Simulation summary

Task: estimate the DFT-r2SCAN result for Hf2CuSb3 in P-4m2.
Answer: energy of formation -0.40 eV/atom

Q: What does SevenNet-0 (machine-learned potential) give for Ir2ZnAl in P4/mmm?
A: The energy of formation is -0.57 eV/atom.

Task: estimate the DFT-r2SCAN result for orthorhombic SrZnOTe in P212121, orthorhombic.
Answer: energy of formation -1.77 eV/atom

Task: estimate the r2SCAN+rVV10 result for triclinic Dy7C2OI12 in P-1, triclinic.
Answer: energy of formation -1.67 eV/atom

Task: estimate the rVV10 result for cubic Co2TiGa in Fm-3m, cubic.
Answer: energy of formation -0.49 eV/atom
Experimentally, it has a formation enthalpy of -217 kJ/mol (at 298 K, by direct synthesis calorimetry).

Q: What does DFT-r2SCAN give for CrZn8 in I4/mmm?
A: The energy of formation is 0.01 eV/atom.

Task: estimate the DFT-r2SCAN result for tetragonal ZrGeO4 in I41/a, tetragonal.
Answer: energy of formation -2.80 eV/atom

Q: What does r2SCAN+rVV10 give for GaH2Br5 in P1?
A: The energy of formation is -0.57 eV/atom.

Q: What does DFT-r2SCAN give for orthorhombic Hf3NiC in Cmcm, orthorhombic?
A: The energy of formation is -0.68 eV/atom.

Task: estimate the PET-OMat-S (machine-learned potential) result for tetragonal CaCo2Si2 in I4/mmm, tetragonal.
Answer: energy of formation -0.62 eV/atom

Q: What does DFT-PBEsol give for SnHfO3 in R-3c?
A: The energy of formation is -2.49 eV/atom.

Q: What does DFT-r2SCAN give for half-Heusler LuNiBi?
A: The energy of formation is -0.69 eV/atom.

Task: estimate the DFT-r2SCAN result for orthorhombic La2Co2In in Pbam, orthorhombic.
Answer: energy of formation -0.20 eV/atom

Q: What does DFT-r2SCAN give for orthorhombic La2GeTaN5 in Cmc21, orthorhombic?
A: The energy of formation is -1.19 eV/atom.

Q: What does DFT-r2SCAN give for hexagonal La3CoAl3Sn2 in P-62m, hexagonal?
A: The energy of formation is -0.59 eV/atom.

Task: estimate the SCAN result for HfZrTi2As2 in Cmmm (remark: doubtful: it includes the strain energy of another functional's geometry).
Answer: energy of formation -1.03 eV/atom

Q: What does DFT-PBEsol give for monoclinic ordered In0.5Al0.5S in Cc, monoclinic?
A: The energy of formation is -0.78 eV/atom.

Q: What does vdW-DF2 give for Th3P4-type Nd3Te4?
A: The energy of formation is -1.38 eV/atom.

Task: estimate the DFT-r2SCAN result for tetragonal MgMoRh6 in P4/mmm, tetragonal.
Answer: energy of formation -0.26 eV/atom

Task: estimate the DFT-r2SCAN result for tetragonal Ba2Zn4Ga3Al in P-4m2, tetragonal.
Answer: energy of formation -0.35 eV/atom

Q: What does optB88-vdW give for Ba2CuZnGa2 in P-6m2?
A: The energy of formation is -0.35 eV/atom.

Q: What does DFT-PBEsol give for InGa2Al2N5 in Cm?
A: The energy of formation is -0.78 eV/atom.

Q: What does DFT-r2SCAN give for tetragonal FePd6Cu in P4/mmm, tetragonal?
A: The energy of formation is -0.11 eV/atom.

Task: estimate the DFT-r2SCAN result for rhombohedral Ti12Ga8SiN3 in R32, rhombohedral (spin polarization neglected).
Answer: energy of formation -0.84 eV/atom

Q: What does r2SCAN+SOC give for CaCd4Zn2 in I4/mmm?
A: The energy of formation is -0.14 eV/atom.

Task: estimate the DFT-r2SCAN result for orthorhombic Ra3Am2O5Te in Pmmm, orthorhombic.
Answer: energy of formation -2.77 eV/atom

Q: What does DFT-r2SCAN give for tetragonal YFe4Si6 in I-42m, tetragonal?
A: The energy of formation is -0.30 eV/atom.

Task: estimate the r2SCAN+U result for orthorhombic FrMnVF6 in Imma, orthorhombic.
Answer: energy of formation -3.14 eV/atom

Task: estimate the DFT-PBEsol result for hexagonal TiPt3SiGe in P-6m2, hexagonal.
Answer: energy of formation -0.44 eV/atom

Task: estimate the r2SCAN+U result for tetragonal Ce3PuO4Cl4 in P4mm, tetragonal.
Answer: energy of formation -3.43 eV/atom

Task: estimate the RPA@r2SCAN result for tetragonal Ti2TaCr in P4/mmm, tetragonal.
Answer: energy of formation 0.11 eV/atom

Q: What does r2SCAN+rVV10 give for rhombohedral CuAsTeSe in R3m, rhombohedral?
A: The energy of formation is 0.02 eV/atom.